DFT results

When the (112̄0) surface plane of Ba-Au compound BaAu₅ (P6/mmm, No. 191) is calculated with r2SCAN meta-GGA, the work function is 4.24 eV. When the Y-Ni-In compound Y₂Ni₂In (Cmmm, No. 65) is calculated with r2SCAN meta-GGA, the mean phonon frequency (Y) is 131 cm-1, the mean phonon frequency (Ni) is 147 cm-1 and the mean phonon frequency (In) is 97 cm-1. We ran r2SCAN+rVV10 on Hf₂Pt₂Se₇Te (P3m1, No. 156) and found that its lattice constant a is 3.770 Å, its lattice constant c is 23.57 Å, its density is 8.169 g/cm³, its mean distance to the nearest neighbour is 2.611 Å, its shortest distance from Se to its first shell of neighbours is 2.522 Å and its longest distance from Se to its first shell of neighbours is 2.675 Å. When the V-Ru compound V₂Ru (Cmcm, No. 63) is calculated with r2SCAN meta-GGA, the interband ε2 (3 eV) is 33 and the interband ε2 (5 eV) is 12. We ran r2SCAN+rVV10 on Cs₂Tm₂HfS₆ (cesium thulium hafnium sulfide) (C2/m, No. 12) and found that its hole mass (along b) is 0.55 m_e, its hole mass (along a) is 0.56 m_e and its hole mass (normal to the ab plane) is 36 m_e. We ran r2SCAN with HSE06 band edges on Mg incorporated on the Cu sublattice in Cu₃GaAl₂Se₆ (copper gallium aluminum selenide) (C2, No. 5) (4c site (0.17, 0.75, 0.83), most favorable growth conditions for this defect) and found that its formation energy with Fermi level at valence band top (charge +1) is -0.32 eV, its formation energy with Fermi level at valence band top (charge 0) is 1.58 eV and its formation energy with Fermi level at valence band top (charge -1) is 3.67 eV. We ran r2SCAN+rVV10 shifted to the HSE06 gap on H₃INNa (P2₁/m, No. 11) and found that its onset of direct absorption at 1 per μm is 4.71 eV, its calculated onset above band gap is 0.09 eV, its onset of direct absorption at 10 per μm is 5.65 eV, its direct absorption at 589 nm is 0.00 per μm and its efficiency of an ideal solar cell 0.5 μm thick by direct absorption is 0.0 %. When Na₂O₈PdS₂ (P1̄, No. 2) is calculated with r2SCAN meta-GGA, the volume is 13.6 Å³/atom. When BaZn (Cmcm) is calculated with r2SCAN meta-GGA, the elastic constant (C11) is 34.8 GPa, the elastic constant (C12) is 13.4 GPa, the elastic constant (C13) is 18.6 GPa, the elastic constant (C22) is 30.3 GPa, the elastic constant (C23) is 19.3 GPa and the elastic constant (C33) is 30.3 GPa. We ran r2SCAN meta-GGA on Cu₆F₁₁O (P1, No. 1) and found that its formation energy is -1.69 eV/atom. We ran r2SCAN meta-GGA on a neutral missing C atom in Pr₂Mo₂C₃ (praseodymium molybdenum carbide) (P2₁/c, No. 14) (remark: 4f moments left out) and found that its change of the net moment by a vacancy is 0.00 μB. When the (110) surface plane of YScN₂ (yttrium scandium nitride) (I4₁/amd, No. 141) (slab thickness = 9.9 Å) is calculated with r2SCAN+D3(BJ)-ATM, the calculated smallest direct gap is 1.237 eV. When the Ca-Cu compound Ca₄Cu (C2/m, No. 12) is calculated with r2SCAN meta-GGA, the plasma frequency is 3.10 eV, the rms Fermi velocity is 4.00 ×10⁵ m/s, the resistivity times mean free path is 21.9 ×10⁻¹⁶ Ω m², the lowest plasma frequency is 2.92 eV, the highest plasma frequency is 3.31 eV and the resistivity times mean free path along best axis is 19.8 ×10⁻¹⁶ Ω m². We ran MS-B86bl on Pd3Pb4 (C2/m) (on the lattice of Pd3Sn4) and found that its density of states within about 0.2 eV of the Fermi level is 0.405 states/eV per atom. When BiMnO(PO4) (P21/c) is calculated with r2SCAN+U and HSE06, the strongest infrared line is 1009 cm-1, the strongest infrared line's intensity is 839 km/mol, the total infrared intensity is 6475 km/mol and the highest polar longitudinal frequency is 1112 cm-1. When the Mn-Cu compound MnCu₇ (Fm3̄m, No. 225) is calculated with r2SCAN meta-GGA, the rms displacement along one axis at 0 K (Mn) is 0.041 Å and the rms displacement along one axis at 0 K (Cu) is 0.043 Å. We ran r2SCAN meta-GGA on the Sc-Ag-Zn compound Sc₃AgZn₂ (P4/mmm, No. 123) and found that its nearest neighbours (Sc–Zn) is 2.88 Å and its nearest neighbours (Sc–Ag) is 2.95 Å. When NaO3 (Imm2) at ambient pressure is measured, the volume is 13.33 Å³/atom (diffraction). When sodium ozonide (P2₁, No. 4) (at 10 GPa) is calculated with r2SCAN meta-GGA (remark: doubtful: the cells may differ in a second way, such as a distortion that only some of them made, so their differences needn't come from the stated change), the volume is 9.8 Å³/atom. When YScAu₂Si₂ (yttrium scandium gold silicide) (P3m1, No. 156) (at 12 GPa) is calculated with r2SCAN meta-GGA, the lattice constant a is 4.203 Å, the lattice constant c is 6.824 Å, the density is 9.287 g/cm³, the mean distance to the nearest neighbour is 2.591 Å, the shortest distance from Y to its first shell of neighbours is 2.859 Å and the longest distance from Y to its first shell of neighbours is 3.417 Å. We ran r2SCAN+rVV10 on the (110) surface plane of MgMo₃Co₄Ge₄ (magnesium molybdenum cobalt germanide) (I4̄2m, No. 121) (nonmagnetic calculation) (remark: may be polar) and found that its surface energy is 2.70 J/m2. When hafnium zirconate (I4₁md, No. 109) is calculated with HSE06 hybrid DFT, the calculated band gap is 5.44 eV. When the Hf-Pt-Ga compound Hf₂PtGa₂ (P4/mbm, No. 127) is calculated with r2SCAN meta-GGA, the field gradient Vzz (Hf) is -15.2 ×10²¹ V/m², the field gradient's asymmetry (Hf) is 0.32, the quadrupole coupling size (Hf) is 1236 MHz, the highest NQR line (Hf) is 262 MHz, the field gradient Vzz (Ga) is -2.98 ×10²¹ V/m² and the field gradient's asymmetry (Ga) is 0.94. When the Pd-Al compound PdAl₂ (Fm3̄m, No. 225) is calculated with r2SCAN meta-GGA, the bulk modulus is 121 GPa. When Na₄Be₃O₅ (sodium beryllium oxide) (C2/c, No. 15) is calculated with r2SCAN meta-GGA, the electron density of states mass is 0.50 m_e, the effective density of conduction states at 300 K is 8.9e+18 per cm³, the distance to the next conduction band is 2.39 eV, the hole mass is 5.9 m_e, the hole density of states mass is 7.8 m_e and the effective density of valence states at 300 K is 5.5e+20 per cm³.